With DFT (r2SCAN), we obtain for LiMg2In2 (Cmcm) (spin-unpolarized) a ΔE_f of -0.20 eV per atom. As measured, YGa2 (P6/mmm) has a formation enthalpy of -204.3 kJ/mol (powder, high-temperature direct synthesis calorimetry). With SCAN, we obtain for YGa2 (P6/mmm) (remark: doubtful: it includes the strain energy of another functional's geometry) a ΔE_f of -0.82 eV per atom. In the lab, K2NbCl6 (Fm-3m) shows a formation enthalpy of -1594 kJ/mol. With DFT (r2SCAN), we obtain for K2NbCl6 (P21/c) a ΔE_f of -1.91 eV per atom. Calculations on NiVSe (Pnma) with DFT (PBE) yield a ΔE_f of -0.14 eV per atom. With DFT (r2SCAN), we obtain for Li7NbO6 (R3) a ΔE_f of -2.32 eV per atom. With DFT (PBE), we obtain for TiMoGe (R3m) (remark: doubtful: it includes the strain energy of another functional's geometry) a ΔE_f of 0.09 eV per atom. With r2SCAN+rVV10, we obtain for Rb2KPtH3 (P4/mmm) a ΔE_f of -0.32 eV per atom. With DFT (r2SCAN), we obtain for TaNbWP3 (Amm2) a ΔE_f of -0.85 eV per atom. With r2SCAN+U, we obtain for CoMnTi2O6 (P1) a ΔE_f of -2.63 eV per atom. Calculations on LuTi2B2O (Cmmm) with DFT (PBE) yield a ΔE_f of -1.46 eV per atom. Calculations on Sr2TaN3 (Cmc21) with r2SCAN+rVV10 yield a ΔE_f of -1.38 eV per atom. Calculations on Na3SnSb3Te7 (R3) with r2SCAN+rVV10 yield a ΔE_f of -0.50 eV per atom. Calculations on RuBe2 (P-62m) with DFT (PBE) yield a ΔE_f of 0.02 eV per atom. With DFT (r2SCAN), we obtain for Mn2Cu4GaAl (R-3m) a ΔE_f of -0.18 eV per atom. With DFT (PBEsol), we obtain for SbB3N4 (P-43m) a ΔE_f of 0.23 eV per atom. With DFT (r2SCAN), we obtain for ZnAlF5 (Immm) a ΔE_f of -3.28 eV per atom.